Computed values

## MgAgBi [R3m]
r²SCAN+rVV10 results
plasma frequency: 3.51 eV
rms Fermi velocity: 7.33 ×10⁵ m/s
resistivity times mean free path: 31.2 ×10⁻¹⁶ Ω m²
lowest plasma frequency: 3.27 eV
highest plasma frequency: 3.94 eV
resistivity times mean free path along best axis: 27.0 ×10⁻¹⁶ Ω m²

## CaThPa2O8 [P4/mmm]
r²SCAN results
theoretical band gap: 2.82 eV

## stannite Cu2CdSnS4 [I-42m], Cd-on-Cu antisite
HSE results
transition level above valence band (+1/0): 1.17 eV
transition level below conduction band (+1/0): 0.01 eV

## ScZr2Rh [Immm]
r²SCAN results
unscreened plasma energy of free electrons: 4.19 eV
least unscreened plasma energy over polarisations: 3.36 eV
lowest plasmon: 9.79 eV
plasmonic quality −ε1/ε2 at 633 nm: 0.14
sunlight absorbed by an opaque piece: 40 %
daylight through a 10 nm film: 21 %

## Hf3Zr2VN6 [P3m1]
HSE results
energy of formation: -1.57 eV/atom

## R-3m LaCuO2(01-12) deposited on I-42d CdSnP2(100)
r²SCAN+rVV10 results
work of separation: 0.574 J/m²
shortest distance across: 2.16 Å
interface dipole: -0.935 eV

## C16H15N3O2S [P-1]
r²SCAN+rVV10 results
field gradient Vzz (S): 2.22 ×10²¹ V/m²
field gradient's asymmetry (S): 0.53
quadrupole coupling size (S): 3.72 MHz
highest NQR line (S): 1.94 MHz

## Mg2In9Ga [P4/mmm]
PET-OMAD-S (machine-learned potential) results
shear modulus (Hill average): 8.11 GPa
Young's modulus (Hill average): 22.89 GPa
elastic constant C11: 49.10 GPa
elastic constant C12: 38.88 GPa
elastic constant C13: 39.94 GPa
elastic constant C33: 48.84 GPa

## BaMnRhO6 [P312], T = 300 K
r²SCAN results
lattice thermal conductivity: 5.3 W/(m K)
isotopically pure lattice thermal conductivity: 5.3 W/(m K)
lattice thermal conductivity in 100 nm grains: 4.3 W/(m K)
lattice thermal diffusivity: 2.4 mm²/s
isochoric heat capacity: 2.22 MJ/(m³ K)
heat capacity weighted anharmonic linewidth percent of frequency: 1.4

## kingstonite (Rh3S4)
r²SCAN results
mean Bader charge (Rh): 0.45 e
mean Bader charge (S): -0.34 e

## MgCuGa [Imma]
r²SCAN results
elastic constant (C44): 48.5 GPa
elastic constant (C55): 68.6 GPa
elastic constant (C66): 30.9 GPa

## CsAcNb2O7 [P4/mmm]
r²SCAN results
electronic permittivity by r2SCAN: 4.18

## Cu2TeBr6 [R-3]
r²SCAN+rVV10 results
energy of formation: -0.36 eV/atom

## Cu4Au3Al2 [P-1]
r²SCAN results
shear modulus: 33.3 GPa
Young's modulus: 93.0 GPa
Poisson ratio: 0.40
density: 11.8 g/cm³
hydrostatic bulk modulus: 149 GPa
universal anisotropy index: 6.2

## Ba3CaMo2O9 [C2]
r²SCAN+U results
vibrational free energy (50 K): 55 meV/atom
vibrational free energy (100 K): 52 meV/atom
vibrational free energy (200 K): 39 meV/atom
vibrational free energy (298 K): 18 meV/atom
vibrational free energy (600 K): -87 meV/atom
vibrational free energy (1000 K): -282 meV/atom

## Im-3m K(110) deposited on F-43m SiC(110)
r²SCAN+rVV10 results
remark: this method failed a lab check: work of separation
work of separation: 1.02 J/m²

## Sr2Ru2Ga2C [C2/m]
r²SCAN results
elastic constant (C11): 117 GPa
elastic constant (C12): 15.1 GPa
elastic constant (C13): 27.5 GPa
elastic constant (C22): 113 GPa
elastic constant (C23): 40.2 GPa
elastic constant (C33): 68.4 GPa

## Y4InGa12 [Im-3m]
r²SCAN results
electrons per atom (filled shells, Y 4d): 2.2
band centre from the Fermi level (filled shells, Y 4d): -2.68 eV
electrons per atom (filled shells, In 5s): 0.9
band centre from the Fermi level (filled shells, In 5s): -6.54 eV
electrons per atom (filled shells, In 5p): 2.0
band centre from the Fermi level (filled shells, In 5p): -4.00 eV

## C12H19N3O4 [Pc]
r²SCAN+rVV10 results
electron mass (at 7° from the normal to the ab plane): 5.7 m_e
electron mass (at 7° from a): 22 m_e

## CuCoP2O7 [P1]
r²SCAN+U results
volume: 11.0 Å³/atom
measured: volume = 10.79 Å³/atom (293 K, diffraction)

## Ca3Al2GaSi2TaO14 [C2]
GGA-PBEsol results
volume: 11.9 Å³/atom

## Mn5VO8 [C2/m]
r²SCAN+U results
remark: has imaginary modes
most imaginary phonon frequency: -149 cm-1
highest phonon frequency: 862 cm-1
highest longitudinal phonon frequency at gamma: 862 cm-1

## Si, La migration by the interstitial mechanism, diamond-cubic, charge +3
RPA+ on HSE06's orbitals results
remark: At the highest saddle the closed shell isn't the lowest electronic state; If the spin changes on the way, to 2 unpaired electrons, the barrier in r2SCAN could be as low as 0.94 eV; If the spin changes on the way, to 2 unpaired electrons, the barrier in HSE06 could be as low as 1.17 eV; The program warned of gap_may_close
migration barrier (in all three dimensions): 1.17 eV

## BiPtSe [P3m1]
r²SCAN results
resistivity times mean free path along worst axis: 19.1 ×10⁻¹⁶ Ω m²